Li3 Mn1 S6 Ti2 in C2/m was studied in DFT-HSE06, where its calculated lowest direct bandgap equals 1.18 eV.
RbInZrF6 in P-31c was studied in DFT-r2SCAN, where its calculated lowest direct bandgap equals 2.63 eV.
Within DFT-HSE06, Ba2 O1 Te1 in P4/nmm is found to have a calculated lowest direct bandgap of 1.61 eV and a calculated band-gap energy (incl. SOC) of 1.42 eV. Measurements on Ba2 O1 Te1 (P4/nmm) find an optical gap of 3.0 eV (approximate value).
CsNi(CN)2Cl in I4/mmm was studied in DFT-r2SCAN, where its calculated lowest direct bandgap equals 2.25 eV.
Li3 Mn1 O14 P4 V1 in P1 was studied in DFT-HSE06, where its calculated lowest direct bandgap equals 3.31 eV.
Ag3 Nb1 S4 in Pmn2₁ was studied in DFT-HSE06, where its calculated lowest direct bandgap equals 2.27 eV and its calculated band-gap energy (incl. SOC) equals 2.02 eV.
Within DFT-HSE06, HfO2 in Pbcn is found to have a calculated lowest direct bandgap of 6.47 eV. Measurements on HfO2 (phase not stated) find a smallest direct gap of 5.9 eV.
Within DFT-r2SCAN, F4 H1 K1 O1 Te1 in P2₁ is found to have a calculated lowest direct bandgap of 6.04 eV and a calculated band-gap energy (incl. SOC) of 5.75 eV.
C₂₆H₃₆NiO₄P₂ in P1̄ was studied in DFT-HSE06, where its calculated lowest direct bandgap equals 3.33 eV.
Within DFT-HSE06, Cr4 Ga3 N3 Sc2 in C2/c is found to have a calculated lowest direct bandgap of 1.04 eV.
Within DFT-HSE06, P3 Ru1 in P1̄ is found to have a calculated lowest direct bandgap of 2.14 eV, a density of 5.36 g/cc and a formation energy with respect to competing phases of -13 meV per atom.
Within r2SCAN+rVV10, Cl6 In2 Pa1 in P2₁/c is found to have a calculated lowest direct bandgap of 1.35 eV and a calculated band-gap energy (incl. SOC) of 1.08 eV.
Within DFT-HSE06, Hf1 S5 Sr2 Zn1 in Cmc2₁ is found to have a calculated lowest direct bandgap of 2.00 eV, a calculated band-gap energy (incl. SOC) of 1.91 eV and a calculated SOC-corrected minimum direct gap of 2.00 eV.
Within DFT-HSE06, Al1 Ba1 H5 in Pna2₁ is found to have a calculated lowest direct bandgap of 3.80 eV and a calculated band-gap energy (incl. SOC) of 3.65 eV.
Br3 Hg1 U1 in R3̄ was studied in DFT-HSE06, where its calculated lowest direct bandgap equals 2.56 eV.
Ga1 Te2 Tl1 in I4/mcm was studied in DFT-HSE06, where its calculated lowest direct bandgap equals 1.01 eV, its calculated band-gap energy (incl. SOC) equals 0.81 eV, its density equals 6.92 g/cc and its formation energy with respect to competing phases equals -69 meV per atom. In experiments on it, the band gap is 0.84 eV (thermal gap from electrical transport).